| Crystal | Space group | measured | Theory | Remark | Result |
|---|---|---|---|---|---|
| MnPS4 | #2 | - | r²SCAN+rVV10 | - | calculated minimum vertical gap between the valence and conduction bands 0.69 eV |
| CaTaWO6 | P42nm | - | HSE06 | - | calculated minimum vertical gap between the valence and conduction bands 1.51 eV |
| ordered FrI0.5Cl0.5 | #166 | - | r²SCAN+rVV10 | - | calculated minimum vertical gap between the valence and conduction bands 4.04 eV; calculated band gap in the presence of spin-orbit coupling 3.73 eV; calculated direct band gap with SOC 3.73 eV |
| NaH6TeO6F | #146 | - | r²SCAN+rVV10 | - | calculated minimum vertical gap between the valence and conduction bands 4.86 eV; calculated band gap in the presence of spin-orbit coupling 4.68 eV |
| monoclinic dicopper tin trisulfide | - | density 4.708 g/cm³ (monoclinic, X-ray density) | B3LYP | - | calculated minimum vertical gap between the valence and conduction bands 0.90 eV; ρ 4.40 g/cm³; formation energy with respect to competing phases -18 meV atom⁻¹ |
| KInSe2 | #15 | KInSe2 (C2/c): band gap 2.71 eV (film, UV/visible spectroscopy) | LAK | - | calculated minimum vertical gap between the valence and conduction bands 2.16 eV |
| Li10N3I | #187 | - | HSE06 | - | calculated minimum vertical gap between the valence and conduction bands 2.75 eV; calculated band gap in the presence of spin-orbit coupling 2.44 eV; calculated direct band gap with SOC 2.75 eV |
| SrSiF6 (strontium hexafluorosilicate) | #148 | - | HSE06 | - | calculated minimum vertical gap between the valence and conduction bands 10.10 eV |
| KAg3Te2 | C2/m | - | HSE06 | - | calculated minimum vertical gap between the valence and conduction bands 0.99 eV; calculated band gap in the presence of spin-orbit coupling 0.80 eV |
| Rb3LaPm2S6 | #12 | - | HSE06 | 4f levels left out | calculated minimum vertical gap between the valence and conduction bands 3.51 eV |
| Na2CS3 (sodium trithiocarbonate) | #15 | - | HSE06 | - | calculated minimum vertical gap between the valence and conduction bands 2.64 eV; calculated band gap in the presence of spin-orbit coupling 2.21 eV |
| Na3SmBr6 | #148 | - | r²SCAN+rVV10 | 4f levels left out | calculated minimum vertical gap between the valence and conduction bands 4.94 eV |
| Zn3MnO4 | P3m1 | - | r²SCAN+U | - | calculated minimum vertical gap between the valence and conduction bands 0.69 eV |
| RbKGeSe2S | #12 | - | HSE06 | - | calculated minimum vertical gap between the valence and conduction bands 2.83 eV; calculated band gap in the presence of spin-orbit coupling 2.72 eV |
| C4H14N2O10Te2V2 | #2 | - | HSE06 | - | calculated minimum vertical gap between the valence and conduction bands 4.24 eV; calculated band gap in the presence of spin-orbit coupling 4.17 eV |
| β-manganese tetraborate | - | - | r²SCAN+U | - | calculated minimum vertical gap between the valence and conduction bands 5.37 eV |
| CsI4 | #14 | - | HSE06 | - | calculated minimum vertical gap between the valence and conduction bands 2.51 eV; calculated band gap in the presence of spin-orbit coupling 2.29 eV; calculated direct band gap with SOC 2.32 eV |
| C13H12N2O3 | #2 | - | HSE06 | - | calculated minimum vertical gap between the valence and conduction bands 4.12 eV; calculated band gap in the presence of spin-orbit coupling 4.02 eV |
| SrAg2TiF8 | P2/m | - | HSE06 | - | calculated minimum vertical gap between the valence and conduction bands 3.55 eV; calculated band gap in the presence of spin-orbit coupling 3.40 eV |
| Mg2ZnBN3 | P63/mmc | - | r²SCAN | - | calculated minimum vertical gap between the valence and conduction bands 1.25 eV |
| Zr3SiO8 | #121 | - | GW (G0W0@r²SCAN) | - | calculated minimum vertical gap between the valence and conduction bands 6.35 eV; QP renormalization factor Z_VBM 0.77; renormalisation factor Z at the conduction-band minimum 0.82; calculated band gap in the presence of spin-orbit coupling 6.15 eV; calculated direct band gap with SOC 6.34 eV |
| HgP2 | #194 | - | HSE06 | - | calculated minimum vertical gap between the valence and conduction bands 0.58 eV |
| Cu2InBS4 | #82 | - | HSE06 | - | calculated minimum vertical gap between the valence and conduction bands 2.44 eV |
| Na2Co5Mo4O16Cl4 | #2 | - | HSE06 | - | calculated minimum vertical gap between the valence and conduction bands 3.52 eV |
| Tl2YScS4 | P2/m | - | HSE06 | - | calculated minimum vertical gap between the valence and conduction bands 2.01 eV; calculated band gap in the presence of spin-orbit coupling 1.34 eV; calculated direct band gap with SOC 1.88 eV |
| SbPO4 (antimony phosphate) | #11 | - | HSE06 | - | calculated minimum vertical gap between the valence and conduction bands 5.83 eV; calculated band gap in the presence of spin-orbit coupling 5.42 eV; calculated direct band gap with SOC 5.76 eV |
| Ga2Te2Se | #9 | Ga2Te2Se (defect zincblende, vacancies without long-range order, F-43m): band gap 1.27 eV (optical transmission and reflectance) | GW (G0W0@r²SCAN) | - | calculated minimum vertical gap between the valence and conduction bands 2.24 eV; QP renormalization factor Z_VBM 0.76; renormalisation factor Z at the conduction-band minimum 0.78; calculated band gap in the presence of spin-orbit coupling 2.06 eV; calculated direct band gap with SOC 2.06 eV |
| C12H8Cl2CoN4S2 | #2 | - | r²SCAN+rVV10 | - | calculated minimum vertical gap between the valence and conduction bands 1.01 eV |
| BaSrBiInO6 | #4 | - | HSE06 | - | calculated minimum vertical gap between the valence and conduction bands 1.84 eV |
| K8As2Se | #71 | - | HSE06 | - | calculated minimum vertical gap between the valence and conduction bands 1.12 eV; calculated band gap in the presence of spin-orbit coupling 1.06 eV |
| PbFeO(BO3) | #62 | - | r²SCANh | - | calculated minimum vertical gap between the valence and conduction bands 3.05 eV |
| C10H8N6Se2Zn | #64 | - | HSE06 | - | calculated minimum vertical gap between the valence and conduction bands 3.10 eV; calculated band gap in the presence of spin-orbit coupling 2.97 eV |